DFT results

At the MACE-MPA-0 (machine-learned potential) level, HfTiW₄N₂ (#99) (1 + 1 superlattice) shows a formation enthalpy of -0.75 eV/atom.

According to hybrid DFT (HSE06), Mg on Ti's site next to interstitial H in anatase TiO2 (I41/amd) (remark: shallow levels aren't counted) has a lowest stable charge state of -1 e.

At the DFT (r2SCAN) level, La₄Pt₃Ag (#25) shows a second-order elastic constant C11 of 101 GPa, a second-order elastic constant C12 of 60.9 GPa, a second-order elastic constant C13 of 64.8 GPa, a second-order elastic constant C22 of 99.7 GPa, a second-order elastic constant C23 of 76.8 GPa and a second-order elastic constant C33 of 101 GPa.

According to DFT (r2SCAN), Sr₂RhIrO₈ (#2) has a F_vib(50 K) of 64 meV/atom, a F_vib(100 K) of 62 meV/atom, a F_vib(200 K) of 51 meV/atom, a F_vib(298 K) of 33 meV/atom, a F_vib(600 K) of -59 meV/atom and a F_vib(1000 K) of -237 meV/atom.

According to DFT (r2SCAN), Zn₂(SeO₃)F₂ (#62) has an average on-site harmonic force constant for zinc of 146 N/m, an average on-site harmonic force constant for selenium of 545 N/m, an average on-site harmonic force constant for oxygen of 237 N/m and an average on-site harmonic force constant for fluorine of 96 N/m.

According to DFT (r2SCAN), HfZrFe₂ (#123) has an interband contribution to ε_2 at 3 eV of 22 and an interband contribution to ε_2 at 5 eV of 12.

At the DFT (r2SCAN) level, YSiF₇ (#4) shows a r2SCAN gap without SOC of 8.58 eV.

At the r2SCAN+U level, RbCeScCl₆ (#15) shows a mean atoms-in-molecules (AIM) charge on Rb of 0.90 e, a mean atoms-in-molecules (AIM) charge on Ce of 1.96 e, a mean atoms-in-molecules (AIM) charge on Sc of 1.77 e and a mean atoms-in-molecules (AIM) charge on Cl of -0.77 e.

According to hybrid DFT (HSE06), NiTe₆O₁₃ (#148) has a largest absolute integrated magnetization in any Ni atomic sphere of 1.74 μB.

At the r2SCAN+U level, perovskite ErFeO₃ shows a valence-band separation E_v1 − E_v2 within the VBM spin channel of 0.00 eV.

According to r2SCAN+rVV10, the AlF₃ (112̄0) (rhombohedral trifluoride structure)/Be (0001) interface (remark: this method failed its lab check) has a W_sep of 0.17 J/m², a min(W_sep, 2γ_metal) of 0.17 J/m² and a Young's contact angle of 157 °.

According to PBEsol+DMFT, Cr₂Ir₃Pt₃ (#69) (on the lattice of Cr2Co3Ir3) has a maximum long-time d-shell magnetic moment in the paramagnetic phase of 1.501 μB, a largest instantaneous d-shell magnetic moment of 2.458 μB and a quasiparticle mass enhancement factor m*/m_b of 2.193.

According to hybrid DFT (HSE06), Zn₃Ta₂O₈ (#15) has a computed minimum direct band gap of 5.40 eV, a computed band gap with SOC of 5.40 eV, a mass per unit volume of 7.09 g/cm^3 and a ΔE vs. competing phases of -14 meV/atom. Experimentally, Zn3Ta2O8 (C2/c) has a band gap of 4.5 eV (powder, UV-Vis diffuse reflectance).

According to DFT (r2SCAN), LaAgAl (#12) has a real dielectric function ε_1(633 nm) of -2.5 and an imaginary relative permittivity (2nk) at 633 nm of 20.

At the G0W0@r2SCAN level, Sc₃BSb (#221) shows a G0W0 electron lifetime at 2 eV of 3.81 fs, a G0W0 electron inelastic scattering length at 2 eV of 0.9 nm, a G0W0 electron inelastic scattering length at 5 eV of 0.3 nm, a G0W0 hole lifetime at 2 eV of 5.9 fs and an inelastic mean free path (IMFP) of 2 eV holes from G₀W₀ of 2.1 nm.

At the hybrid DFT (HSE06) level, HgZn3S4 (P3m1) (-2% biaxial strain in the (0001) plane) shows an average electron effective mass of 0.19 m_e.